DFT results

AgEuAs (P6₃/mmc) by r2SCAN → calculated band gap 0.00 eV
stishovite (SiO2) (P42/mnm) by rSCAN → calculated band gap 5.83 eV [measured: optical gap 8.75 eV (single crystal, 290 K, optical absorption threshold)]
ordered CuBr₀.₇₅Cl₀.₂₅ (P4̄3m) by HSEsol → calculated band gap 2.13 eV
VO₂F (vanadium dioxyfluoride) (P2₁2₁2₁) by r²SCAN+rVV10 → calculated band gap 1.79 eV
GeC₃F (P3̄m1) by HSE06 → calculated band gap 0.00 eV
CoCrTe4 (P21/c) by PBEsol (remark: doubtful) → calculated band gap 0.00 eV
ZrCuCsSe₃ (Cmcm) by HSE06 → calculated band gap 1.00 eV
MnSe (manganese selenide) (P4̄3n) by r2SCAN → calculated band gap 1.28 eV [measured: MnSe (NaCl type, Fm-3m): band gap 2.5 eV]
AlB2-type vanadium diboride, non-spin-polarized by r2SCAN → calculated band gap 0.00 eV [measured: VB2 (P6/mmm): band gap 0 eV (a metal, no gap)]
TiZrHf₂N₄ (I4/mmm) by r²SCAN+SOC → calculated band gap 0.00 eV
B6P (R-3m), +2.4% biaxial strain in the (0001) plane by HSE06@PBE (remark: doubtful: the k-points may have missed a band edge, or a crossing of bands) → calculated band gap 3.33 eV [measured: unstrained B6P (R-3m): band gap 3.35 eV]
TiPN₃ (C2/c) by r2SCAN → calculated band gap 1.57 eV